Simulation summary

Compound & Space group & System & Method & Result & experiment \\
\hline
C15 HfW2 & Fd-3m & uniaxial ε_[111] = +1%, ε⊥ = 0 & optB88-vdW & density of states within about 0.2 eV of the Fermi level 0.434 states/eV per atom & - \\
hexagonal ordered Ta0.5Nb0.5C & P-6m2 & - & r2SCAN & density of states within about 0.2 eV of the Fermi level 0.791 states/eV per atom; mean Fermi velocity 3.593 10⁵ m/s; shear modulus (Hill average) 117.7 GPa; Young's modulus (Hill average) 311.2 GPa; elastic constant C11 504.7 GPa; elastic constant C12 171.2 GPa & - \\
fcc elemental silver & - & pressure: 9 GPa & PBE & density of states within about 0.2 eV of the Fermi level 0.260 states/eV per atom; mean Fermi velocity 14.26 10⁵ m/s; shear modulus (Hill average) 39.84 GPa; Young's modulus (Hill average) 109.2 GPa; elastic constant C11 168.0 GPa; elastic constant C12 127.1 GPa & Ag (A1, Fm-3m) at ambient pressure: C11 124 GPa (single crystal, 298 K, adiabatic); Ag (Fm-3m) at ambient pressure: shear modulus 29 GPa (polycrystal, cast block, average over directions, torsion), Young's modulus 75 GPa (293 K), C12 93 GPa (single crystal, 300 K) \\
bcc molybdenum & - & under uniaxial strain of +2% in the [111] direction & revPBE & density of states within about 0.2 eV of the Fermi level 0.633 states/eV per atom; mean Fermi velocity 7.774 10⁵ m/s; Drude plasma energy (mean over directions) 8.350 eV; Drude plasma energy (in the basal plane) 8.334 eV; Drude plasma energy (along c) 8.382 eV; resistivity times mean free path, ρλ (mean over directions) 6.239 10⁻¹⁶ Ω m² & Mo (Im-3m): product of resistivity and mean free path 7.7 10⁻¹⁶ Ω m² (film, 295 K, by Fuchs' model, Fuchs-Sondheimer fit of resistivity against thickness); unstrained Mo (Im-3m): plasma energy 7.46 eV (Drude fit by eye to infrared optical constants), plasma energy 7.2 eV (295 K, Drude fit) \\